DFT results

Sr2PdAl2 in C2/c, #15 | DFT-r2SCAN | atomic volume: 27 Å³/atom
Cs2Li4AsSb in Pmm2, #25 | PET-MAD-S 1.6 (machine-learned potential) | atomic volume: 30 Å³/atom
Heusler Co2TiAl in Fm-3m, #225 | vdW-DF-cx | atomic volume: 12 Å³/atom
theta-Al2O3, at p = 4.5 GPa | rigid-ion Morse (force field) | atomic volume: 9 Å³/atom; vs observed: Al2O3 (C2/m) at ambient pressure: volume 9.37 Å³/atom (diffraction)